Experimental results

When CO (α, P213, Z = 4) is measured, the volume of the conventional unit cell is 180.1 Å³, or 22.51 Å³ per atom. When Rb2Ag2GeS4 (C2/c, Z = 4, 296 K, diffraction) is measured, the volume of the conventional unit cell is 938.3 Å³, or 26.06 Å³ per atom. Researchers measured LaAl3 (Ni3Sn type, P63/mmc, Z = 2, X-ray powder diffraction) and found that its volume of the conventional unit cell is 177.7 Å³, or 22.21 Å³ per atom. Researchers measured Fe3Sn (D0_19, P63/mmc, 8 atoms per cell, phase stable 760-900 C) and found that its volume of the conventional unit cell is 112.6 Å³, or 14.07 Å³ per atom. Researchers measured LiScSi2O6 (C2/c, 40 atoms per cell, diffraction) and found that its volume of the conventional unit cell is 440.7 Å³, or 11.02 Å³ per atom. When EuB2Ir2 (Fddd, 40 atoms per cell, diffraction) is measured, the volume of the conventional unit cell is 599.6 Å³, or 14.99 Å³ per atom. When EuAl4 (I4/mmm, 10 atoms per cell, single crystal, single-crystal X-ray diffraction) is measured, the volume of the conventional unit cell is 216.2 Å³, or 21.62 Å³ per atom. When LiCoF4 (P21/c, 12 atoms per cell, diffraction) is measured, the volume of the conventional unit cell is 127.4 Å³, or 10.61 Å³ per atom. When Th (Fm-3m, 4 atoms per cell, 293 K) is measured, the volume of the conventional unit cell is 131.9 Å³, or 32.97 Å³ per atom. When KMnPO3F3 (P21/c, Z = 4, 120 K, diffraction) is measured, the volume of the conventional unit cell is 472.3 Å³, or 13.12 Å³ per atom. Researchers measured HfSb2 (Pnnm, Z = 8, diffraction) and found that its volume of the conventional unit cell is 575.9 Å³, or 24.00 Å³ per atom. Researchers measured C6H9O3N (P212121, 76 atoms per cell, 294 K, diffraction) and found that its volume of the conventional unit cell is 759.7 Å³, or 10.00 Å³ per atom. Researchers measured K2Ta3Cl9 (C2/m, Z = 4, 293 K, diffraction) and found that its volume of the conventional unit cell is 1417 Å³, or 25.31 Å³ per atom. Researchers measured Fe2CdO4 (spinel, Fd-3m, Z = 8) and found that its volume of the conventional unit cell is 658.5 Å³, or 11.76 Å³ per atom. When ZrMn2 (hexagonal, P63/mmc, Z = 4) is measured, the volume of the conventional unit cell is 181.2 Å³, or 15.10 Å³ per atom. When ZrS (NaCl type, Fm-3m, 8 atoms per cell, 298 K) is measured, the volume of the conventional unit cell is 136.8 Å³, or 17.10 Å³ per atom. When Rb3SiF7 (K3SiF7 type, P4/mbm, Z = 2) is measured, the volume of the conventional unit cell is 368.9 Å³, or 16.77 Å³ per atom. When Tb (P63/mmc, 2 atoms per cell) is measured, the volume of the conventional unit cell is 63.94 Å³, or 31.97 Å³ per atom. When Bi2OS2 (tetragonal layered, CeOBiS2 type, P4/nmm, Z = 2, 300 K, synchrotron powder XRD) is measured, the volume of the conventional unit cell is 216.5 Å³, or 21.65 Å³ per atom. Researchers measured NaIn (NaTl type, Fd-3m, Z = 8, 300 K) and found that its volume of the conventional unit cell is 394.2 Å³, or 24.63 Å³ per atom. When Hg5Pd2 (P4/mbm, 14 atoms per cell, diffraction) is measured, the volume of the conventional unit cell is 271.4 Å³, or 19.39 Å³ per atom. Researchers measured UFeS3 (Cmcm, 20 atoms per cell, 100 K, diffraction) and found that its volume of the conventional unit cell is 381.2 Å³, or 19.06 Å³ per atom. Researchers measured AlN (zincblende, F-43m, 8 atoms per cell) and found that its volume of the conventional unit cell is 83.63 Å³, or 10.45 Å³ per atom. Researchers measured Yb2Sn2Au3 (R-3m, hexagonal axes, Z = 6, 294 K, diffraction) and found that its volume of the conventional unit cell is 923.5 Å³, or 21.99 Å³ per atom. When SnTe (Fm-3m, Z = 4) is measured, the volume of the conventional unit cell is 253.6 Å³, or 31.70 Å³ per atom. When Sr3ZnIrO6 (R-3c, hexagonal axes, 66 atoms per cell, powder X-ray diffraction) is measured, the volume of the conventional unit cell is 902.4 Å³, or 13.67 Å³ per atom. When Sr2MnMoO6 (rock-salt-ordered double perovskite, Fm-3m, Z = 4) is measured, the volume of the conventional unit cell is 513.1 Å³, or 12.83 Å³ per atom. When Cs3Nb2S11 (P21/c, Z = 4, diffraction) is measured, the volume of the conventional unit cell is 1888 Å³, or 29.50 Å³ per atom. When TbH9C5N2O8 (C2, Z = 2, 293 K, diffraction) is measured, the volume of the conventional unit cell is 505.6 Å³, or 10.11 Å³ per atom. Researchers measured LaSb (NaCl type, Fm-3m, Z = 4) and found that its volume of the conventional unit cell is 271.5 Å³, or 33.93 Å³ per atom. Researchers measured Cr3Os (Pm-3n, Z = 2, diffraction) and found that its volume of the conventional unit cell is 102.3 Å³, or 12.79 Å³ per atom. When KGeBiS4 (P21/c, 28 atoms per cell, 93 K, diffraction) is measured, the volume of the conventional unit cell is 737.2 Å³, or 26.33 Å³ per atom.